Calculated properties

According to DFT-r2SCAN, La2Fe2C2N (C2/m) has a mean Bader charge on lanthanum atoms of 1.58 e, a mean Bader charge on iron atoms of 0.76 e, a mean Bader charge on carbon atoms of -1.54 e and a mean Bader charge on nitrogen atoms of -1.60 e.
At the r²SCAN+rVV10 level, monoclinic C₁₂H₈CdCl₂N₂ (C2/c, No. 15) (remark: elastically unstable) shows a density of 2.07 g/cm3.
At the DFT-r2SCAN level, cubic ScCuGe(331) surface (F-43m, No. 216) shows an E_surf of 1.75 J m-2.
According to DFT-HSE06, cubic NaIn₃ (Pm-3m, No. 221) has a computed electronic band gap of 0.00 eV.
At the r²SCAN+rVV10 level, β-thallium indium sulfide shows a V/N of 27.0 Å3/atom. As measured, TlInS2 (P63/mmc) has a volume of 23.63 Å³/atom (diffraction).
At the DFT-r2SCAN level, tetragonal Pt₅HgP (P4/mmm, No. 123) shows a shear modulus of 57.0 GPa, a Young's modulus E of 157 GPa, a negative ratio of transverse to axial strain of 0.38, a density of 18 g/cm3, a bulk modulus under hydrostatic loading of 217 GPa and a universal anisotropy index (5G_V/G_R + K_V/K_R − 6) of 1.6.
According to r²SCAN+rVV10, monoclinic Fr₂SiTe₃ (C2/m, No. 12) has an EFG tensor eigenvalue V_zz for Si of -2.63 ×10²¹ V/m² and an asymmetry parameter of the electric field gradient at Si of 0.78.
According to HSEsol, Cs2SrMgBi2 (P-4m2) has a computed electronic band gap of 1.02 eV.
At the DFT-r2SCAN level, tetragonal ordered Y₃Ga₀.₂₅Al₁.₇₅ (I4/mcm, No. 140) shows an energy above hull (E_hull) of 0.0 meV per atom, an E_coh of 4.31 eV per atom and a density of 4.17 g/cm3.
At the rev-vdW-DF2 level, triclinic Sb₂S₇ (P-1, No. 2) (remark: doubtful) shows a hole effective mass (harmonic mean over directions) of 1.419 mₑ.
At the r²SCAN+rVV10 level, tetragonal K₂PdBr₂Cl₄ (I4/mmm, No. 139) shows an unsigned quadrupole coupling constant (QCC) of Br of 416 MHz, a highest Br NQR frequency of 208 MHz, an EFG tensor eigenvalue V_zz for Cl of 26.1 ×10²¹ V/m², an asymmetry parameter of the electric field gradient at Cl of 0.01, an unsigned quadrupole coupling constant (QCC) of Cl of 51.5 MHz and a highest Cl NQR frequency of 25.7 MHz.
According to r²SCAN+rVV10, monoclinic C₂H₁₀CdCl₄N₂ (ethylenediammonium tetrachlorocadmate) (P2₁/c, No. 14) has a mean Bader charge on nitrogen atoms of -1.14 e, a mean Bader charge on hydrogen atoms of 0.33 e, a mean Bader charge on cadmium atoms of 1.22 e, a mean Bader charge on carbon atoms of 0.29 e and a mean Bader charge on chlorine atoms of -0.70 e.
According to DFT-r2SCAN, rhombohedral Mg₂SbSe (R-3m, No. 166) has an incompressibility of 57 GPa.
According to DFT-r2SCAN, orthorhombic SrYAl (Cmcm, No. 63) has a net magnetization of 0.093 T and a spin polarisation at the Fermi level of 16 %.
At the BEEF-vdW level, cubic MgZrNi₂(110) surface (Fm-3m, No. 225) (film thickness 4.4 Å) shows an electron work function of 3.88 eV.
According to r²SCAN + spin-orbit coupling, conduction electrons in rhombohedral Ba₇Pd(BO₃)₆ (R-3, No. 148) (remark: The electrons are so heavy that they may hop rather than move in bands, which the calculation assumes) has a thermoelectric power at 300 K and a carrier density of 1e+18 cm⁻³ of -781 μV/K, a thermoelectric power at 300 K and a carrier density of 1e+19 cm⁻³ of -583 μV/K, a thermoelectric power at 300 K and a carrier density of 1e+20 cm⁻³ of -384 μV/K and a thermoelectric power at 300 K and a carrier density of 1e+21 cm⁻³ of -177 μV/K.
At the DFT-HSE06 level, orthorhombic Rb₂CuAuO₄ (Amm2, No. 38) shows a computed electronic band gap of 2.43 eV.
At the DFT-HSE06 level, zinc-blende AlAs (F-43m) shows an enthalpy of formation of -0.61 eV per atom. When it is measured, the formation enthalpy is -116.3 kJ/mol (cubic, 298 K).
At the DFT-r2SCAN level, trigonal EuCd₂P₂ (P-3m1, No. 164) shows an imaginary part of the dielectric constant due to interband transitions at 3 eV of 13 and an imaginary part of the dielectric constant due to interband transitions at 5 eV of 11.
At the r²SCAN+rVV10 level, Tl3BiS3 (P21/m) shows a minimum bismuth–sulfur bond distance d_min of 2.77 Å and a minimum thallium–sulfur bond distance d_min of 2.92 Å.
At the DFT-r2SCAN level, trigonal TiTa₃Al₂C₂ (P3m1, No. 156) shows a minimum titanium–carbon bond distance d_min of 2.11 Å, a minimum tantalum–carbon bond distance d_min of 2.17 Å, a minimum tantalum–aluminum bond distance d_min of 2.85 Å and a minimum titanium–aluminum bond distance d_min of 2.85 Å.
At the r²SCAN+rVV10 level, Y2MgBi (P4/mmm) shows a bare conduction-electron plasma energy E_p of 2.15 eV, a minimum unscreened plasma energy over polarizations of 1.69 eV, a lowest plasmon energy of 13.25 eV, an opaque-surface solar absorptance α_sol of 49 %, a VLT (10 nm film) of 21 % and a hyperbolic bandwidth of 0.00 eV.
According to DFT-r2SCAN, hexagonal U₂Mn₁₂P₇ (P-6, No. 174) has a worst-axis ρ_0λ of 80.0 ×10⁻¹⁶ Ω m² and a degree of spin polarization of the current of -21 %.
According to r²SCAN+rVV10, rhombohedral MgGa₂S₄ (magnesium gallium sulfide) (R-3m, No. 166) (at a temperature of 600 K) has a 100 × F_cubic/F_harmonic at classical thermal displacements of 25, a 4ph percentage of the scattering rate of heat-carrying modes of 16 and a Wigner coherence term as a percentage of total κ_L of 3.
At the r²SCAN+U level, UMoO4 (Cmmm) shows a minimum molybdenum–oxygen bond distance d_min of 2.11 Å and a minimum uranium–oxygen bond distance d_min of 2.11 Å.
At the DFT-r2SCAN level, monoclinic InGeF₇ (P2₁, No. 4) (at a temperature of 300 K) shows a lattice thermal conductivity along the a axis of 1.8 W/m-K, a lattice thermal conductivity along the b axis of 2.9 W/m-K and a κ_L,c of 1.5 W/m-K.
According to r²SCAN+rVV10, monoclinic TlSb(CO₃)₂ (C2/c, No. 15) has a minimum carbon–oxygen bond distance d_min of 1.23 Å, a minimum antimony–oxygen bond distance d_min of 2.12 Å and a minimum thallium–oxygen bond distance d_min of 2.76 Å.
According to r²SCAN+SOC, a neutral vacant Au site (Va(Au)) in trigonal HfNiAuAl (P-3m1, No. 164) (supercell size: 32 atoms) has a density of states within about 0.4 eV of the Fermi energy of 0.431 states/eV per atom.
According to r²SCAN+rVV10, monoclinic Ag₂(SO₄)F (C2, No. 5) has a V/N of 12.5 Å3/atom.
According to r²SCAN+rVV10, C4H12ORe (C2/c) has an elastic constant C44 of 9.9 GPa, an elastic constant C55 of 7.0 GPa, an elastic constant C66 of 8.9 GPa, an elastic constant C15 of 0.3 GPa, an elastic constant C25 of -0.1 GPa and an elastic constant C35 of -0.1 GPa.
According to HSE06+D3(BJ), orthorhombic C₄H₁₀N₂O₄ (P2₁2₁2₁, No. 19) (at 4 GPa) has a lowest optical phonon frequency at Γ (imaginary shown as negative) of 53.33 1/cm.
At the r²SCAN+U level, YFeTeO6 (P-31c) shows a 298 K rms displacement ⟨u_c²⟩^(1/2) of yttrium atoms of 0.062 Å, an Y RMS displacement ⊥ c at 298 K of 0.072 Å, a 298 K rms displacement ⟨u_c²⟩^(1/2) of iron atoms of 0.083 Å, a Fe RMS displacement ⊥ c at 298 K of 0.061 Å, a 298 K rms displacement ⟨u_c²⟩^(1/2) of tellurium atoms of 0.061 Å and a Te RMS displacement ⊥ c at 298 K of 0.053 Å.